Computed values

Crystal & Symmetry & System & Method & Result & experimental value \\
\hline
tetragonal magnesium difluoride & - & under 6 GPa pressure & PBEsol & volume 10 Å³/atom & MgF2 (P42/mnm) at ambient pressure: volume = 10.87 Å³/atom (diffraction) \\
KCoCl3 & Pm-3m & - & r²SCAN+rVV10 & formation energy -1.5 eV/atom & - \\
Ag3K3As2 & R-3m & - & r²SCAN & volume 28 Å³/atom & volume = 27.64 Å³/atom (diffraction) \\
UBaRa2O6 & P21/c & - & PBEsol & formation energy -3.0 eV/atom & - \\
CuK2As & Cmcm & - & r²SCAN+rVV10 & energy given off on taking up O2 6.69 eV per molecule; mass that the first step takes up as O2 7.4 % & - \\
Cs2SrMgBi2 & Pccm & - & PBE & magnetic moment 0.0 μB/atom & - \\
ordered In0.5Al0.5P0.5As0.5 & Pmm2 & +1.2% (001) biaxial strain & GW (G0W0@PBE) & calculated smallest direct gap 1.452 eV & - \\
AlAg & P213 & - & PBE & density of states within about 0.2 eV of the Fermi level 0.243 states/eV per atom & - \\
Zr2HfCN2 & P3m1 & - & PBEsol & lowest optical phonon at the zone centre (negative if imaginary) 126.2 cm⁻¹; resistivity from phonons at 300 K (in the basal plane) 13.72 μΩ cm; resistivity from phonons at 300 K (along c) 13.76 μΩ cm; electron-phonon coupling constant λ 0.584; electrons' mean free path at 300 K 6.840 nm & - \\
CoLi2S2 & P-4m2 & - & r²SCAN & largest atomic moment 2.33 μB; magnetisation 0.00 T; lead of parallel spins over the best other order -73.7 meV per magnetic atom & - \\
HgLi3 & Fm-3m & - & PBE & formation energy -0.3 eV/atom & - \\
NiAmBN & P4/nmm & - & r²SCAN & bulk modulus 156 GPa & - \\